DFT results

CuEu₂N₂ in I4/mmm by r2SCAN => hull distance 0.0 meV atom⁻¹, energy of cohesion 4.51 eV/atom, N(E_F) 0.95 per eV per atom, unrenormalized Sommerfeld coefficient γ_0 11.20 mJ/(mol K²), density 8.15 g/cc
(SiO2)0.529(B2O3)0.257(Y2O3)0.213 glass by r2SCAN+rVV10 (remark: a learned potential made the glass) => vibrational entropy (300 K) 1.85 k_B per atom, zero-point vibrational energy (ZPVE) 101 meV atom⁻¹
CrCu3Te2Se2 in Cmm2 by PBEsol+DMFT => coefficient of the T-linear term in the electronic heat capacity 65.304 mJ/(mol K²)
Al₈Mo₂W in C2/m, (100) face, 4.5 Å slab by PBEsol+DMFT => coefficient of the T-linear term in the electronic heat capacity 11.23 mJ/(mol K²)
Au₂Cs₆O in P2₁/c by r2SCAN => hull distance 29 meV atom⁻¹, energy of cohesion 2.07 eV/atom, N(E_F) 0.61 per eV per atom, unrenormalized Sommerfeld coefficient γ_0 12.96 mJ/(mol K²), density 4.49 g/cc, formation enthalpy with spin-orbit coupling -0.515 eV/atom
BaPtO3 in P63mc by r2SCAN => constant-volume heat capacity (Cv, 50 K) 27.0 J/(mol K), constant-volume heat capacity (Cv, 100 K) 48.5 J/(mol K), constant-volume heat capacity (Cv, 200 K) 80.5 J/(mol K), constant-volume heat capacity (Cv, 298 K) 98.5 J/(mol K), constant-volume heat capacity (Cv, 600 K) 117.0 J/(mol K), constant-volume heat capacity (Cv, 1000 K) 122.0 J/(mol K)
Fe₂LiB₂ in I4/mmm by PBEsol+DMFT => coefficient of the T-linear term in the electronic heat capacity 25.220 mJ/(mol K²)
Mn₆N in P3̄1m by PBEsol+DMFT => coefficient of the T-linear term in the electronic heat capacity 29.491 mJ/(mol K²)
CoPd2ZrO6 in C2/m by PET-OMat, harmonic, at constant volume, on a structure that the potential relaxed and DFT didn't => constant-volume heat capacity C_V at 298 K (MLIP, harmonic approximation) 196 J/(mol K)
FeLaSi in Pnma by r2SCAN => hull distance 152 meV atom⁻¹, energy of cohesion 4.81 eV/atom, N(E_F) 0.53 per eV per atom, unrenormalized Sommerfeld coefficient γ_0 3.75 mJ/(mol K²), density 6.30 g/cc
Ca₃As₂P in P6̄2m by r2SCAN+rVV10 => constant-volume heat capacity (Cv, 50 K) 35.4 J/(mol K), constant-volume heat capacity (Cv, 100 K) 90.0 J/(mol K), constant-volume heat capacity (Cv, 200 K) 129.6 J/(mol K), constant-volume heat capacity (Cv, 298 K) 139.8 J/(mol K), constant-volume heat capacity (Cv, 600 K) 147.0 J/(mol K), constant-volume heat capacity (Cv, 1000 K) 148.8 J/(mol K)
CdKSb in P4/nmm by PBEsol => lowest optical-branch frequency at the BZ center (negative for an imaginary mode) 36.37 cm^-1, mean coefficient of linear thermal expansion at room temperature 24.06 10⁻⁶/K, CTE perpendicular to c at room temperature 22.61 10⁻⁶/K, linear thermal expansion coefficient parallel to the c axis at room temperature 26.96 10⁻⁶/K, overall Grueneisen parameter (T = 300 K) 1.370, C_p(300 K) 75.60 J/(mol K)
LaSrSi₂ in Amm2 by r2SCAN => hull distance 34 meV atom⁻¹, energy of cohesion 4.41 eV/atom, N(E_F) 0.50 per eV per atom, unrenormalized Sommerfeld coefficient γ_0 4.76 mJ/(mol K²), density 4.41 g/cc
Au₅Sb in Cmmm by r2SCAN => hull distance 102 meV atom⁻¹, energy of cohesion 3.19 eV/atom, N(E_F) 0.32 per eV per atom, unrenormalized Sommerfeld coefficient γ_0 4.56 mJ/(mol K²), density 16.3 g/cc, formation enthalpy with spin-orbit coupling 0.100 eV/atom
SnMnBaF₆ in P3 by r2SCAN+U => constant-volume heat capacity (Cv, 50 K) 59.4 J/(mol K), constant-volume heat capacity (Cv, 100 K) 125.1 J/(mol K), constant-volume heat capacity (Cv, 200 K) 184.5 J/(mol K), constant-volume heat capacity (Cv, 298 K) 204.3 J/(mol K), constant-volume heat capacity (Cv, 600 K) 218.7 J/(mol K), constant-volume heat capacity (Cv, 1000 K) 222.3 J/(mol K)
Zr₂N₂Te in P6₃/mmc by r2SCAN => hull distance 0.0 meV atom⁻¹, energy of cohesion 6.30 eV/atom, N(E_F) 0.09 per eV per atom, unrenormalized Sommerfeld coefficient γ_0 1.10 mJ/(mol K²), density 6.70 g/cc, formation enthalpy with spin-orbit coupling -1.650 eV/atom
glassy Ti₀.₆₁Si₀.₃₉O₂ by r2SCAN+rVV10 (remark: a learned potential made the glass) => vibrational entropy (300 K) 1.95 k_B per atom, zero-point vibrational energy (ZPVE) 86.6 meV atom⁻¹
SnCd₂SiAs₄ in I4̄ by r2SCAN+rVV10 => phonon contribution to the entropy (T = 50 K) 46.4 J/(mol K), phonon contribution to the entropy (T = 100 K) 114.4 J/(mol K), phonon contribution to the entropy (T = 200 K) 219.2 J/(mol K), phonon contribution to the entropy (T = 298 K) 290.4 J/(mol K), phonon contribution to the entropy (T = 600 K) 424.8 J/(mol K), phonon contribution to the entropy (T = 1000 K) 525.6 J/(mol K)
PtCu₂O₅ in C2/c by r2SCAN+U => hull distance 111 meV atom⁻¹, N(E_F) 0.13 per eV per atom, unrenormalized Sommerfeld coefficient γ_0 2.48 mJ/(mol K²), density 7.97 g/cc, formation enthalpy with spin-orbit coupling -0.580 eV/atom
SnGaInY in Pmmm by r2SCAN => hull distance 59 meV atom⁻¹, energy of cohesion 3.64 eV/atom, N(E_F) 0.38 per eV per atom, unrenormalized Sommerfeld coefficient γ_0 3.60 mJ/(mol K²), density 6.99 g/cc, formation enthalpy with spin-orbit coupling -0.489 eV/atom
BiZnSr₃ in C2/m by r2SCAN+rVV10 => hull distance 95 meV atom⁻¹, energy of cohesion 2.58 eV/atom, N(E_F) 0.30 per eV per atom, unrenormalized Sommerfeld coefficient γ_0 3.50 mJ/(mol K²), density 4.74 g/cc, formation enthalpy with spin-orbit coupling -0.555 eV/atom
EuCl₃ (europium trichloride) in P2₁/m by r2SCAN+rVV10 => constant-volume heat capacity (Cv, 50 K) 31.6 J/(mol K), constant-volume heat capacity (Cv, 100 K) 67.6 J/(mol K), constant-volume heat capacity (Cv, 200 K) 89.6 J/(mol K), constant-volume heat capacity (Cv, 298 K) 94.8 J/(mol K), constant-volume heat capacity (Cv, 600 K) 98.4 J/(mol K), constant-volume heat capacity (Cv, 1000 K) 99.2 J/(mol K); vs experiment: EuCl3 (P63/m): heat capacity = 25.57 cal/(mol K) (298.15 K, adiabatic calorimetry)
Nb₂Si in P6̄2m by r2SCAN => hull distance 111 meV atom⁻¹, energy of cohesion 6.39 eV/atom, N(E_F) 0.98 per eV per atom, unrenormalized Sommerfeld coefficient γ_0 6.90 mJ/(mol K²), density 7.19 g/cc
ordered NiGa₀.₅Al₀.₅ in P4/mmm by r2SCAN => hull distance 17 meV atom⁻¹, energy of cohesion 4.46 eV/atom, N(E_F) 0.40 per eV per atom, unrenormalized Sommerfeld coefficient γ_0 1.88 mJ/(mol K²), density 7.52 g/cc
hexagonal FeGe in P6/mmm by PBEsol+DMFT => coefficient of the T-linear term in the electronic heat capacity 40.28 mJ/(mol K²); vs experiment: FeGe (P213): Sommerfeld coefficient = 10.6 mJ/(mol K²) (at low temperatures, from the heat capacity, on single crystals)
Al₃InIr₂Ca₂ in Cm by r2SCAN => hull distance 101 meV atom⁻¹, energy of cohesion 4.65 eV/atom, N(E_F) 0.47 per eV per atom, unrenormalized Sommerfeld coefficient γ_0 8.80 mJ/(mol K²), density 6.66 g/cc, formation enthalpy with spin-orbit coupling -0.694 eV/atom
Cu₆Sr₂Sb₅ in I4/mmm by r2SCAN => hull distance 62 meV atom⁻¹, energy of cohesion 3.38 eV/atom, N(E_F) 0.23 per eV per atom, unrenormalized Sommerfeld coefficient γ_0 7.2 mJ/(mol K²), density 6.85 g/cc, formation enthalpy with spin-orbit coupling -0.324 eV/atom
HfSeS in P3m1 by r2SCAN+rVV10 => constant-volume heat capacity (Cv, 50 K) 21.6 J/(mol K), constant-volume heat capacity (Cv, 100 K) 45.0 J/(mol K), constant-volume heat capacity (Cv, 200 K) 64.2 J/(mol K), constant-volume heat capacity (Cv, 298 K) 69.6 J/(mol K), constant-volume heat capacity (Cv, 600 K) 73.5 J/(mol K), constant-volume heat capacity (Cv, 1000 K) 74.4 J/(mol K)
In₂Rh₇Ba₃ in R3̄m by r2SCAN => hull distance 0.0 meV atom⁻¹, energy of cohesion 4.41 eV/atom, N(E_F) 0.36 per eV per atom, unrenormalized Sommerfeld coefficient γ_0 10.3 mJ/(mol K²), density 9.27 g/cc
Ti₂ZrSc₃N₆ in C2/m by r2SCAN => hull distance 33 meV atom⁻¹, energy of cohesion 6.71 eV/atom, N(E_F) 0.31 per eV per atom, unrenormalized Sommerfeld coefficient γ_0 8.9 mJ/(mol K²), density 5.20 g/cc
AuAg₂SiTe₄ in I4̄2m by r2SCAN+rVV10 => hull distance 61 meV atom⁻¹, energy of cohesion 3.15 eV/atom, N(E_F) 0.64 per eV per atom, unrenormalized Sommerfeld coefficient γ_0 12.00 mJ/(mol K²), density 6.67 g/cc, formation enthalpy with spin-orbit coupling -0.018 eV/atom
Nb₂InC (niobium indium carbide) in R3̄m by PBEsol+DMFT => coefficient of the T-linear term in the electronic heat capacity 4.828 mJ/(mol K²); vs experiment: Nb2InC (P63/mmc): Sommerfeld coefficient = 12.6 mJ/(mol K²) (polycrystal, low-temperature heat capacity)